compound & space group & system & method & remark & result & experimental value \\
\hline
Ca2NiTaO6 & P2_1/m, No. 11 & - & r2SCAN+U & - & E_hull 45 meV per atom; total density of states (TDOS) at EF 0.17 per eV per atom; unrenormalized Sommerfeld coefficient γ0 4.1 mJ/(mol K²); ρ 6.02 g/cm^3; ΔHf (incl. SOC) -2.777 eV atom⁻¹ & - \\
V4Cr5Al & P4/mmm, No. 123 & - & r²SCAN & - & E_hull 89 meV per atom; energy of cohesion 3.99 eV atom⁻¹; total density of states (TDOS) at EF 0.82 per eV per atom; unrenormalized Sommerfeld coefficient γ0 19.3 mJ/(mol K²); ρ 6.20 g/cm^3 & - \\
chalcopyrite silver gallium disulfide (AgGaS2) & - & - & self-consistent phonons (a learned potential corrected by r2SCAN, on DFT's structure as the potential relaxed it when warm) & - & S_vib (300 K, SCPH, r2SCAN-corrected MLIP) 136.0 J/(mol K); vibrational contribution to the free energy at 300 K by SCPH with an interatomic potential corrected to the r2SCAN level -21.4 meV per atom; SCPH atomic volume at 300 K using an r2SCAN-corrected potential 21.70 A^3/atom; anharmonicity score σ^A at 300 K from SCPH using an r2SCAN-corrected MLIP 0.267 & standard entropy = 145.1 J/(mol K) (298 K, EMF), volume = 21.15 Å³/atom (diffraction) \\
V2CuGa & P4/mmm & - & r²SCAN & - & E_hull 0.0 meV per atom; energy of cohesion 4.25 eV atom⁻¹; total density of states (TDOS) at EF 0.43 per eV per atom; unrenormalized Sommerfeld coefficient γ0 4.00 mJ/(mol K²); ρ 7.32 g/cm^3 & - \\
TaSe3 & P21/m & - & r2SCAN+rVV10, harmonic & - & ω_max (r2SCAN) 267 cm^-1; vibrational contribution to the entropy at 298 K using the r²SCAN functional 136.8 J/(mol K); r2SCAN+vdW most imaginary phonon frequency (negative, or 0 if there are no imaginary modes) 0 cm^-1 & - \\
Y4In2O & P2_1/m, No. 11 & - & r²SCAN & - & E_hull 40 meV per atom; energy of cohesion 4.75 eV atom⁻¹; total density of states (TDOS) at EF 0.33 per eV per atom; unrenormalized Sommerfeld coefficient γ0 5.39 mJ/(mol K²); ρ 5.39 g/cm^3 & - \\
La4S2Br3 & P-3m1, No. 164 & - & r2SCAN+rVV10 & - & E_hull 18 meV per atom; energy of cohesion 5.21 eV atom⁻¹; total density of states (TDOS) at EF 0.52 per eV per atom; unrenormalized Sommerfeld coefficient γ0 11.07 mJ/(mol K²); ρ 5.51 g/cm^3 & - \\
Ag2Ga with Zn on 9 of 18 Ag sites and Bi on 3 of 9 Ga sites & - & - & r²SCAN & it fails the test of stability & relative formation volume -0.152 %; heat of formation (ΔH_form) 0.0912 eV/atom; energy relative to the lowest-energy decomposition products 0.11 eV/atom & - \\
CaSc3(BO3)4 & R32 & - & r²SCAN & - & phonon contribution to the entropy (T = 50 K) 16 J/(mol K); phonon contribution to the entropy (T = 100 K) 72 J/(mol K); phonon contribution to the entropy (T = 200 K) 206 J/(mol K); phonon contribution to the entropy (T = 298 K) 324 J/(mol K); phonon contribution to the entropy (T = 600 K) 592 J/(mol K); phonon contribution to the entropy (T = 1000 K) 822 J/(mol K) & - \\
TiRhAgSn & F-43m & - & PBEsol+DMFT & - & electronic specific heat coefficient 3.400 mJ/(mol K²) & - \\
CaLa5Y4 & P4/mmm & - & r²SCAN & - & E_hull 22 meV per atom; energy of cohesion 3.80 eV atom⁻¹; total density of states (TDOS) at EF 0.93 per eV per atom; unrenormalized Sommerfeld coefficient γ0 21.9 mJ/(mol K²); ρ 4.88 g/cm^3 & - \\
Cu10Sn3 with 2 of 20 Cu atoms replaced by Fe and 2 of 6 Sn atoms by Bi & - & - & r²SCAN & it fails the test of stability & relative formation volume -9.25 %; heat of formation (ΔH_form) 0.1307 eV/atom; energy relative to the lowest-energy decomposition products 0.1466 eV/atom & - \\
Ti3Ag3Ir2 & R-3m, No. 166 & - & PBEsol+DMFT & - & electronic specific heat coefficient 21.704 mJ/(mol K²) & - \\
CeNiTl & P-62m & element: Ni & PBEsol, harmonic, at constant volume & - & constant-volume heat capacity at 298 K (PBEsol, harmonic approximation) 72.9 J/(mol K) & - \\
FeB-type MnB & Pnma & +1.5% uniaxial strain along [010], other dimensions held & PBEsol+DMFT & - & electronic specific heat coefficient 24.66 mJ/(mol K²) & unstrained MnB (Pnma): Sommerfeld coefficient = 5.48 mJ/(mol K²) \\
ScSbO4 & P2/c, No. 13 & - & r2SCAN, quasi-harmonic to first order, at constant pressure, with the electrons' part, if any & - & heat capacity at constant pressure at 300 K (r2SCAN) 110.4 J/(mol K) & - \\
antiperovskite Sr3NSb & Pm-3m, No. 221 & - & r²SCAN & - & mean linear thermal expansivity at 300 K 12.89 ppm/K; Grüneisen parameter at 300 K 1.395; heat capacity Cp at 300 K 119.45 J/(mol K); entropy at 298.15 K 194.10 J/(mol K) & - \\
Zr4RhGe & I422 & - & r²SCAN & - & E_hull 36 meV per atom; energy of cohesion 6.01 eV atom⁻¹; total density of states (TDOS) at EF 0.81 per eV per atom; unrenormalized Sommerfeld coefficient γ0 11.46 mJ/(mol K²); ρ 7.55 g/cm^3 & - \\
Sb2OSe2 & C2/m, No. 12 & - & r2SCAN+rVV10 & - & constant-volume heat capacity (Cv, 50 K) 47.0 J/(mol K); constant-volume heat capacity (Cv, 100 K) 81.0 J/(mol K); constant-volume heat capacity (Cv, 200 K) 105.5 J/(mol K); constant-volume heat capacity (Cv, 298 K) 114.0 J/(mol K); constant-volume heat capacity (Cv, 600 K) 121.5 J/(mol K); constant-volume heat capacity (Cv, 1000 K) 123.5 J/(mol K) & - \\
Ba(BF4)F & Pmn2_1, No. 31 & temperature: 300 & self-consistent phonons (a learned potential corrected by r2SCAN, on DFT's structure as the potential relaxed it when warm) & - & S_vib (300 K, SCPH, r2SCAN-corrected MLIP) 170.8 J/(mol K); temperature above which the structure is dynamically stable by SCPH with a machine-learning potential corrected to r2SCAN 0.0 K; anharmonicity measure σ^A at 300 K without zero-point motion (SCPH, r2SCAN-corrected potential) 0.30 & - \\
NbWMo2 & Immm, No. 71 & (010) surface, film thickness 9.0 Å & PBEsol+DMFT & - & electronic specific heat coefficient 7.028 mJ/(mol K²) & - \\
Rb3OI & P63/mmc & - & r2SCAN+rVV10 & - & constant-volume heat capacity (Cv, 50 K) 77.0 J/(mol K); constant-volume heat capacity (Cv, 100 K) 101.5 J/(mol K); constant-volume heat capacity (Cv, 200 K) 116.5 J/(mol K); constant-volume heat capacity (Cv, 298 K) 121.0 J/(mol K); constant-volume heat capacity (Cv, 600 K) 123.5 J/(mol K); constant-volume heat capacity (Cv, 1000 K) 124.5 J/(mol K) & - \\
Ca2Ag9Zn3 & C222 & - & r²SCAN & - & E_hull 19 meV per atom; energy of cohesion 2.62 eV atom⁻¹; total density of states (TDOS) at EF 0.35 per eV per atom; unrenormalized Sommerfeld coefficient γ0 11.5 mJ/(mol K²); ρ 7.93 g/cm^3 & - \\
LiCa2RuO6 & I4/m, No. 87 & - & PBEsol+DMFT & - & electronic specific heat coefficient 21.37 mJ/(mol K²) & - \\
Ba2CaLa & P4mm, No. 99 & - & r²SCAN & - & E_hull 82 meV per atom; energy of cohesion 2.44 eV atom⁻¹; total density of states (TDOS) at EF 0.40 per eV per atom; unrenormalized Sommerfeld coefficient γ0 3.80 mJ/(mol K²); ρ 3.56 g/cm^3 & - \\
Pb3Cu2O5 & Immm, No. 71 & - & PBEsol+DMFT & - & electronic specific heat coefficient 7.60 mJ/(mol K²) & - \\
Ru11Si5 & Pm-3m, No. 221 & - & PBEsol+DMFT & - & electronic specific heat coefficient 68.06 mJ/(mol K²) & - \\
Cu2BSe3 & Cmc2_1, No. 36 & - & r²SCAN & - & E_hull 28 meV per atom; energy of cohesion 3.79 eV atom⁻¹; total density of states (TDOS) at EF 0.61 per eV per atom; unrenormalized Sommerfeld coefficient γ0 8.64 mJ/(mol K²); ρ 5.74 g/cm^3 & - \\
SrIn2Se2S2 & Cccm, No. 66 & - & r2SCAN+rVV10 & - & phonon contribution to the entropy (T = 50 K) 39.9 J/(mol K); phonon contribution to the entropy (T = 100 K) 102.9 J/(mol K); phonon contribution to the entropy (T = 200 K) 198.1 J/(mol K); phonon contribution to the entropy (T = 298 K) 261.8 J/(mol K); phonon contribution to the entropy (T = 600 K) 380.1 J/(mol K); phonon contribution to the entropy (T = 1000 K) 468.3 J/(mol K) & - \\
NbFe2B4 & Immm & - & PBEsol+DMFT & - & electronic specific heat coefficient 31.080 mJ/(mol K²) & - \\
Co4Al3Si & P4/mmm, No. 123 & pressure: 10 GPa & PBEsol+DMFT & - & electronic specific heat coefficient 20.096 mJ/(mol K²) & - \\
Hf3AlO & Cmcm, No. 63 & - & r²SCAN & - & E_hull 54 meV per atom; energy of cohesion 6.41 eV atom⁻¹; total density of states (TDOS) at EF 0.47 per eV per atom; unrenormalized Sommerfeld coefficient γ0 5.60 mJ/(mol K²); ρ 11.66 g/cm^3; ΔHf (incl. SOC) -1.310 eV atom⁻¹ & - \\